{"compound": "TaNbPd2B2", "space_group": "Amm2", "method": "r2SCAN meta-GGA", "electrons per atom (filled shells, B 2p)": 2.6, "band centre from the Fermi level (filled shells, B 2p) [eV]": -4.99}
{"compound": "K4MnNp3O12", "space_group": "Im-3m, no. 229", "method": "r2SCAN+U", "net moment [μB per atom]": 0.00}
{"compound": "FeRuGa6", "space_group": "Cmmm", "system": "(021) surface, no spin", "method": "r2SCAN meta-GGA", "surface energy [J/m²]": 1.33}
{"compound": "Ba2Au6GeSi", "space_group": "C2/m, no. 12", "method": "r2SCAN meta-GGA", "calculated band gap [eV]": 0.00}
{"compound": "14H-PbI2", "space_group": "P3m1", "system": "sheet, 1 layer", "method": "rVV10", "surface electron affinity [eV]": 4.01}
{"compound": "Mg30FeGeO32", "space_group": "P4/mmm, no. 123", "method": "r2SCAN+U", "shear modulus [GPa]": 124, "Young's modulus [GPa]": 297}
{"compound": "WRu3", "space_group": "I4/mmm, no. 139", "method": "r2SCAN meta-GGA", "wavelength (dip in reflectance) [nm]": 420, "reflectance (dip in reflectance) [%]": 60}
{"compound": "BaSrCdAsP", "space_group": "Cmc2_1, no. 36", "method": "r2SCAN+rVV10", "bulk over shear modulus": 1.62, "longitudinal sound speed [km/s]": 4.05, "transverse sound speed [km/s]": 2.36, "mean sound speed [km/s]": 2.61, "Debye temperature [K]": 253, "minimum lattice thermal conductivity [W/(m K)]": 0.51}
{"compound": "BaPdSnBi", "space_group": "Cmcm, no. 63", "method": "r2SCAN+rVV10", "mean Bader basin volume (Ba) [Å³]": 28.3, "mean Bader basin volume (Pd) [Å³]": 24.0, "mean Bader basin volume (Sn) [Å³]": 25.0, "mean Bader basin volume (Bi) [Å³]": 38.6}
{"compound": "Na2PbZn2S4", "space_group": "C2/m, no. 12", "method": "SevenNet-l3i5 (machine-learned potential)", "energy of formation [eV per atom]": -0.81}
{"compound": "cubic Cs2SnBr6", "method": "r2SCAN+D3", "lattice constant a [Å]": 10.840, "experiment": "a = 10.77 Å (powder, diffraction)"}
{"compound": "UAuGe", "space_group": "P6_3/mmc, no. 194", "method": "r2SCAN meta-GGA", "field gradient Vzz (Ge) [×10²¹ V/m²]": -3.71, "field gradient's asymmetry (Ge)": 0.32, "quadrupole coupling size (Ge) [MHz]": 17.6, "highest NQR line (Ge) [MHz]": 2.90}
{"compound": "La3NiPd", "space_group": "C2/m", "system": "(100) surface, ending in La over Pd", "method": "r2SCAN meta-GGA", "outer atoms move out from slab middle (La) [Å]": -0.11}
{"compound": "V2W3N5", "space_group": "P-6m2, no. 187", "method": "r2SCAN meta-GGA", "volume [Å³ per atom]": 9.6}
{"compound": "Au2HgSiS3Se", "space_group": "Cm, no. 8", "system": "on the lattice of Ag2HgSiS3Se", "method": "r2SCAN meta-GGA", "transverse speed of sound in a polycrystal [km/s]": 1.165, "elastic Debye temperature [K]": 137.6}
{"compound": "Fe3Co2Pt", "space_group": "P-3m1, no. 164", "method": "MACE-MPA-0 (machine-learned potential)", "bulk modulus [GPa]": 212}